Computed values

crystal  symmetry  system  functional  remark  result  measured
amorphous Sb54Se46  -  -  r2SCAN+rVV10  a learned potential made the glass  cv (harmonic, 500 K) 0.242 kJ/(kg K); cv (harmonic, 600 K) 0.242 kJ/(kg K)  -
(110)-oriented ordered Ba₀.₂₅Sr₀.₇₅S surface  No. 123  film 12.2 angstroms in thickness  DFT (PBEsol)  -  surface electron affinity 2.2 eV  -
Ac2 Br2 Ge1  No. 166  -  r2SCAN+rVV10 shifted to the HSE06 gap  -  zero-frequency electronic refractive index 3.02; high-frequency dielectric constant 9.14; optical constant n at 589 nm 2.71; birefringence Δn at long wavelengths 0.617; Δn(589 nm) 0.907; direct optical absorption onset E_onset at 1 μm⁻¹ 0.96 eV  -
Pt2 Ru1 Ta1  No. 123  -  DFT (r2SCAN)  -  shear modulus G 155 GPa; Young's modulus 396 GPa; Poisson's ratio ν 0.28; mass per unit volume 18.5 g/cc; bulk modulus of elasticity 298 GPa; Ranganathan–Ostoja-Starzewski anisotropy index 0.32  -
Bi1 In1 S3  No. 8  -  r2SCAN50  -  calculated Eg 3.5 eV  Bi1 In1 S3 (Pnma): band gap = 1.3 eV (film, 500 nm, optical absorption)
I1 Li1 O3  No. 143  Cd_Li, substituted fraction x = 1/6  r2SCAN+rVV10  doubtful: it includes the strain energy of another functional's geometry  energy of substitution 4.1 eV  -
bixbyite In2O3  Ia-3  Sn on In's site next to Zn on In's site  DFT (r2SCAN)  -  Eb (positive = bound) for (Sn_In-Zn_In)⁺ from Sn_In⁺ + Zn_In⁰ 0.13 eV; Eb (positive = bound) for (Sn_In-Zn_In)⁰ from Sn_In⁺ + Zn_In⁻ 0.47 eV  -
InGa4P2As3  R3m  -2.4% biaxial strain in the (0001) plane  DFT (r2SCAN)  -  min. optical phonon freq. at Γ (imag. as negative) 42.96 cm⁻¹  -
Bi1 Pd3  No. 51  Va_Pd⁰ (site 2 of 4), supercell size: 32 atoms  HISS  -  density of states N(E) averaged over approximately EF ± 0.4 eV 0.339 states/eV per atom  -
wurtzite GaN  No. 186  Mg_Ga-Be_Ga complex  DFT (r2SCAN)  -  metastable (-/0) thermodynamic transition level above the valence band edge 0.08 eV  -
Mo5 Sb4  No. 87  -  DFT (r2SCAN)  -  free-carrier plasma frequency 2.74 eV; vF,rms 3.25 ×10⁵ m/s; product of resistivity and mean free path 22.2 ×10⁻¹⁶ Ω m²; smallest principal plasma frequency 2.21 eV; ωp,max 3.57 eV; best-axis ρλ 13.4 ×10⁻¹⁶ Ω m²  -
O6 Pd1 Sr3 Zn1  No. 167  Oᵢ  hybrid DFT (HSE06)  -  (0/+) thermodynamic transition level above the valence band edge 0.62 eV; (0/+) thermodynamic transition level below the conduction band edge 3.20 eV; (2-/0) thermodynamic transition level above the valence band edge 2.72 eV; (2-/0) thermodynamic transition level below the conduction band edge 1.11 eV  -
Ni3 Si2 Zn1  No. 191  -  DFT (r2SCAN)  -  imaginary part of the interband dielectric function at 0.5 eV 22; imaginary part of the interband dielectric function at 0.75 eV 21; imaginary part of the interband dielectric function at 1 eV 24; imaginary part of the interband dielectric function at 1.25 eV 28; imaginary part of the interband dielectric function at 1.5 eV 28; imaginary part of the interband dielectric function at 2 eV 20  -
BaBiO3  C2/m  -  DFT (r2SCAN)  -  formation energy per atom -1.9 eV/atom  -
ScCoP  Pnma  neutral Sc vacancy, 24-atom cell, from the pure elements  DFT (PBEsol)  -  defect formation enthalpy ΔHf 3.6 eV  -
Cs3 Dy1 Pm2 Se6  No. 12  -  r2SCAN+rVV10  -  VB1–VB2 splitting 0.00 eV  -
Ag2 In1 Sc4 Zn1  No. 166  -  DFT (r2SCAN)  -  elastic stiffness constant C11 143 GPa; elastic stiffness constant C12 62.8 GPa; elastic stiffness constant C13 44.3 GPa; elastic stiffness constant C33 155 GPa; elastic stiffness constant C44 29.2 GPa; elastic stiffness constant C14 -18.0 GPa  -
Hg3 Se1 Te2  No. 44  -  r2SCAN+rVV10  -  calculated Eg 0.0 eV  -
Co1 Cu1 Hf1 In1  No. 216  -  DFT (r2SCAN)  -  PDOS(EF) of hafnium 5d orbitals per eV per atom of Hf 0.49; PDOS(EF) of cobalt 3d orbitals per eV per atom of Co 0.40; PDOS(EF) of copper 3d orbitals per eV per atom of Cu 0.12; PDOS(EF) of indium 5s orbitals per eV per atom of In 0.009; PDOS(EF) of indium 5p orbitals per eV per atom of In 0.12  -
ordered Sr₀.₅Ca₀.₅Te  No. 160  -  DFT (r2SCAN)  -  energy relative to the P4/mmm phase 61.17 meV per atom  -
Fe3 Nb2 Pt4  No. 12  -  DFT (r2SCAN)  -  magnitude of ms(Nb) with SOC 0.40 Bohr magnetons; magnitude of ms(Fe) with SOC 3.01 Bohr magnetons; magnitude of ms(Pt) with SOC 0.13 Bohr magnetons; total spin magnetization with SOC 8.20 μB per formula unit  -
BaCu(SeO3)2  Pmn21  -  DFT (r2SCAN)  -  hydrostatic pressure coefficient of the energy gap -35.4 meV/GPa; calculated band gap volume deformation potential 1.52 eV; calculated logarithmic volume derivative of the minimum direct bandgap 1.47 eV; volume scaling exponent of the magnetic moment 0.01; bulk modulus of elasticity 43.0 GPa  -
Cu4 Pd1 Sb1  No. 216  -  DFT (r2SCAN)  -  perceptual lightness L* 85; CIELAB a* 0.00; CIE 1976 b* coordinate 9; metric chroma C*ab 9  -
F6 Fr2 Sc1 Tl1  No. 225  -  hybrid DFT (HSE06)  -  calculated minimum direct energy gap 6.56 eV; calculated band gap with SOC 5.96 eV; calculated direct gap Eg,dir with spin-orbit coupling included 6.12 eV  -
Fe2CoRuSb8  P2/m  -  DFT (r2SCAN)  -  density of states at the Fermi level with spin-orbit coupling 0.13 per eV per atom  -
RbKOs2O8  I-4m2  -  DFT (r2SCAN)  -  hole effective mass in the ab plane 8.7 m0; c-axis hole mass mh,c 10 m0  -
TiNi6Ga  P4/mmm  +3.6% shear strain between [100] and [001]  hybrid DFT (HSE06)  -  density of states N(E) averaged over approximately EF ± 0.2 eV 0.480 states/eV per atom; strain energy 5.981 meV per atom; shear stress σs 4.743 GPa  -
LaPd2As2  I4/mmm  -  DFT (r2SCAN)  -  imaginary part of the interband dielectric function at 3 eV 9.5; imaginary part of the interband dielectric function at 5 eV 7.7  -
Zr7S12  P-1  -  DFT (r2SCAN)  -  shear modulus G 36.6 GPa; Young's modulus 90.3 GPa; Poisson's ratio ν 0.24; mass per unit volume 4.05 g/cc; bulk modulus of elasticity 53.8 GPa; Ranganathan–Ostoja-Starzewski anisotropy index 0.65  -
I-42d AgInS2(101) on I-42d CdSiAs2(101), fit 2  -  -  r2SCAN+rVV10 with HSE06 band edges  this method missed its lab check  VBO (film relative to the substrate) -0.36 eV; CBO (film relative to the substrate) -0.36 eV  -
Ca2 Cu1 P3 Zn2  No. 194  n-type conduction  HSE06 with spin–orbit coupling  -  thermoelectric power at 300 K and a carrier density of 1e+18 cm⁻³ -575 μV/K; thermoelectric power at 300 K and a carrier density of 1e+19 cm⁻³ -378 μV/K; thermoelectric power at 300 K and a carrier density of 1e+20 cm⁻³ -194 μV/K; thermoelectric power at 300 K and a carrier density of 1e+21 cm⁻³ -59 μV/K  -
Bi4 Se7 Sn1  No. 164  -  r2SCAN+rVV10 and r2SCAN  -  frequency ω of the strongest infrared-active mode 65 cm⁻¹; intensity of the strongest infrared line 4874 km/mol; total IR intensity 6520 km/mol; frequency of the highest polar LO mode 179 cm⁻¹  -